crystal & symmetry & theory & remark & formation energy [eV/atom] & lab value \\
\hline
ScNa2KI6 & R3 & r2SCAN+rVV10 & - & -1.46 & - \\
CdHg2K3F9 & P-3m1 & DFT-r2SCAN & - & -2.31 & - \\
AgTlTe2 & I-4m2 & DFT-r2SCAN & - & -0.05 & formation enthalpy -0.1853 eV/atom (298 K, EMF) \\
PaIn2HgI6 & R3 & r2SCAN+rVV10 & - & -0.70 & - \\
SnCdAg2Te4 & I-42m & HSE06+D3 & - & -0.21 & - \\
LuNiSi3 & Cmmm & PBE+D3 & - & -0.73 & - \\
MgBeZn2Te4 & P3m1 & DFT-r2SCAN & - & -0.61 & - \\
VWIr2 & Cmmm & DFT-r2SCAN & - & -0.42 & - \\
HgCu2CaBa2O6 (Hg1212) & - & DFT-r2SCAN & - & -1.89 & - \\
Tc2Sc & P6_3/mmc & DFT-r2SCAN & - & -0.31 & - \\
TaZrInN4 & P4_122 & DFT-r2SCAN & - & -1.11 & - \\
HfAgScTe4 & Imma & DFT (LDA) & doubtful: it includes the strain energy of another functional's geometry & -0.73 & - \\
Rh9FeMn2 & P4/mmm & DFT-r2SCAN & - & -0.19 & - \\
matlockite-type PbBrF & - & BLYP & it relaxed far from the starting structure & -1.74 & - \\
RbSe & P-62m & vdW-DF2 & - & -1.05 & - \\
BiLa2S & R-3m & r2SCAN+rVV10 & - & -1.82 & - \\